First-principles data

PBEsol+DMFT run on Mo2C in P-3m1 finished: electronic heat capacity coefficient = 3.672 mJ/(mol K²) [measured: Mo2C (Pbcn): Sommerfeld coefficient 5.61 mJ/(mol K²) (at a low temperature, from the heat capacity, on a polycrystal)]
DFT-r2SCAN run on Ti3Se in Cmcm finished: heat capacity at constant volume (50 K) = 14.4 J/(mol K), heat capacity at constant volume (100 K) = 49.6 J/(mol K), heat capacity at constant volume (200 K) = 81.6 J/(mol K), heat capacity at constant volume (298 K) = 90.8 J/(mol K), heat capacity at constant volume (600 K) = 97.6 J/(mol K), heat capacity at constant volume (1000 K) = 98.8 J/(mol K)
DFT-r2SCAN run on Pu2ClF4 in R-3m finished: energy above the ground-state hull = 0.0 meV per atom, crystal binding energy relative to isolated atoms = 5.33 eV per atom, D(EF) = 1.09 per eV per atom, Sommerfeld constant without mass enhancement = 18.06 mJ/(mol K²), theoretical density = 8.64 g/cm3, ΔEf with SOC = -3.642 eV per atom
PBEsol+DMFT run on A15 V3Au in Pm-3n finished: electronic heat capacity coefficient = 38.256 mJ/(mol K²)
DFT-r2SCAN run on Sr2Pd2In in C2/c finished: energy above the ground-state hull = 0.0 meV per atom, crystal binding energy relative to isolated atoms = 3.55 eV per atom, D(EF) = 0.31 per eV per atom, Sommerfeld constant without mass enhancement = 3.65 mJ/(mol K²), theoretical density = 6.50 g/cm3
PBEsol+DMFT run on Zr3TiTa4Si4 in I4mm finished: electronic heat capacity coefficient = 17.68 mJ/(mol K²)
r2SCAN+rVV10 run on Y6Sb3AsS2 in C2/m finished: energy above the ground-state hull = 38 meV per atom, crystal binding energy relative to isolated atoms = 5.39 eV per atom, D(EF) = 0.29 per eV per atom, Sommerfeld constant without mass enhancement = 8.3 mJ/(mol K²), theoretical density = 5.59 g/cm3, ΔEf with SOC = -1.752 eV per atom
DFT-r2SCAN run on NiCr3S6 in R-3 finished: heat capacity at constant volume (50 K) = 38 J/(mol K), heat capacity at constant volume (100 K) = 114 J/(mol K), heat capacity at constant volume (200 K) = 196 J/(mol K), heat capacity at constant volume (298 K) = 223 J/(mol K), heat capacity at constant volume (600 K) = 242 J/(mol K), heat capacity at constant volume (1000 K) = 247 J/(mol K)
PET-OMAD-S (machine-learned potential) run on half-Heusler magnesium silver antimonide (MgAgSb) finished: directionally averaged linear coefficient of thermal expansion (CTE) at 300 K = 19.91 ppm/K, Grüneisen parameter at 300 K = 2.088, heat capacity at 300 K under constant pressure = 74.82 J/(mol K), third-law entropy at 298.15 K = 121.65 J/(mol K) [measured: linear thermal expansion coefficient 21 10⁻⁶/K (300 to 693 K, high-temperature powder X-ray diffraction)]
DFT-r2SCAN run on Sr2RhRuO6 in R-3 finished: heat capacity at constant volume (50 K) = 35 J/(mol K), heat capacity at constant volume (100 K) = 95 J/(mol K), heat capacity at constant volume (200 K) = 168 J/(mol K), heat capacity at constant volume (298 K) = 202 J/(mol K), heat capacity at constant volume (600 K) = 235 J/(mol K), heat capacity at constant volume (1000 K) = 244 J/(mol K)
DFT-PBEsol run on Pt2Al3 in P-3m1 finished: wavenumber of the lowest-lying optical phonon at the Brillouin zone centre (negative if imaginary) = 111.3 cm⁻¹, directionally averaged linear coefficient of thermal expansion (CTE) at 300 K = 9.039 ppm/K, Grüneisen parameter at 300 K = 1.902, heat capacity at 300 K under constant pressure = 115.20 J/(mol K), third-law entropy at 298.15 K = 148.30 J/(mol K)
r2SCAN+U run on Mn4O7F in Pc finished: energy above the ground-state hull = 53 meV per atom, D(EF) = 0.03 per eV per atom, Sommerfeld constant without mass enhancement = 0.8 mJ/(mol K²), theoretical density = 5.05 g/cm3